* hexagonal NaSiBO4 (space group P6_3): a learned potential, harmonic, on a structure that the potential relaxed and DFT didn't first phononic band gap edge ratio from a machine-learned interatomic potential (upper/lower, 1 when there is no gap) 1.21, E_ZP (ML potential) 102.9 meV/atom, vibrational contribution to the entropy at T = 298 K (ML potential) 98.7 J/(mol K)
* tetragonal LiAlO2 (space group I-42d): PBEsol, quasi-harmonic to first order, at constant pressure constant-pressure heat capacity at 300 K calculated with PBEsol 68.4 J/(mol K); vs experimental value: LiAlO2 (phase not stated): heat capacity = 16.21 cal/(mol K) (298 K)
* L12 NbIr3: PBEsol lowest Γ-point phonon frequency excluding acoustic modes (imaginary reported as negative) 140.8 cm^-1, average linear thermal expansion coefficient at 300 K 5.979 10⁻⁶/K, heat-capacity-weighted average of the mode Grüneisen parameters at 300 K 2.281, C_p(300 K) 97.08 J/(mol K), entropy S at T = 298.15 K 132.16 J/(mol K)
* NaCl-type NaI: PBEsol average linear thermal expansion coefficient at 300 K 42.46 10⁻⁶/K, heat-capacity-weighted average of the mode Grüneisen parameters at 300 K 1.759, C_p(300 K) 52.24 J/(mol K), entropy S at T = 298.15 K 97.80 J/(mol K); vs experimental value: linear thermal expansion coefficient = 45.5 10⁻⁶/K (300 K), Grüneisen parameter = 1.59 (298.15 K, thermodynamic), heat capacity = 52 J/(mol K) (298 K), standard entropy = 98.5 J/(mol K) (298.15 K, evaluated compilation)
* tetragonal Na2CdSiSe4 (space group I-42m): r2SCAN+rVV10, quasi-harmonic to first order, at constant pressure constant-pressure heat capacity C_p at 300 K computed with the r2SCAN functional 194.4 J/(mol K)
* nitratine (NaNO3): PBEsol lowest Γ-point phonon frequency excluding acoustic modes (imaginary reported as negative) 68.01 cm^-1, average linear thermal expansion coefficient at 300 K 38.15 10⁻⁶/K, heat-capacity-weighted average of the mode Grüneisen parameters at 300 K 1.390, C_p(300 K) 87.05 J/(mol K), entropy S at T = 298.15 K 112.70 J/(mol K); vs experimental value: heat capacity = 22.24 cal/(mol K) (II, 298 K), standard entropy = 116.3 J/(mol K) (298 K)
* La3(CN2)4I (space group P21/m): a learned potential, harmonic, on a structure that the potential relaxed and DFT didn't first phononic band gap edge ratio from a machine-learned interatomic potential (upper/lower, 1 when there is no gap) 1.48, E_ZP (ML potential) 97.0 meV/atom, vibrational contribution to the entropy at T = 298 K (ML potential) 350 J/(mol K)
* hexagonal LuCuSi (space group P-6m2), at: A: r2SCAN, harmonic band-edge frequency ratio f_upper/f_lower of the first phononic bandgap calculated with r2SCAN (1 if no gap exists) 1.55, r2SCAN ZPE 33.2 meV/atom, DFT (r2SCAN) vibrational entropy at T = 298 K 101.1 J/(mol K), harmonic heat capacity C_V at 298 K (r2SCAN) 69.3 J/(mol K), lowest phonon at A (negative if imaginary) by r2SCAN 54 cm⁻¹
* tetragonal Cu2TlS2 (space group I4/mmm): PET-OMAD-S (machine-learned potential) lowest Γ-point phonon frequency excluding acoustic modes (imaginary reported as negative) 34.41 cm^-1, average linear thermal expansion coefficient at 300 K 25.11 10⁻⁶/K, heat-capacity-weighted average of the mode Grüneisen parameters at 300 K 1.659, C_p(300 K) 122.80 J/(mol K), entropy S at T = 298.15 K 202.60 J/(mol K)
* orthorhombic Ti3AsH (space group Cmcm): PBEsol+DMFT at 600 K with a fixed double counting minimum of the magnetic-ion character at the VBM and at the CBM (DMFT, 0 if gapless or if the gap is set by a wide band) 0.0 %, electronic heat capacity coefficient by DMFT 8.5 mJ/(mol K²)
* NaCl-type LiH: PBE (remark: doubtful) average linear thermal expansion coefficient at 300 K 30.30 10⁻⁶/K, heat-capacity-weighted average of the mode Grüneisen parameters at 300 K 1.162, C_p(300 K) 28.24 J/(mol K), entropy S at T = 298.15 K 19.030 J/(mol K); vs experimental value: linear thermal expansion coefficient = 41.9 10⁻⁶/K (polycrystal, 300 to 533 K, mean, pressed rods, dilatometry), heat capacity = 27.9 J/(mol K) (298.15 K), standard entropy = 20 J/(mol K) (cubic)
* rhombohedral ZnGeN2 (space group R-3m): PBEsol entropy S at T = 298.15 K 80.32 J/(mol K)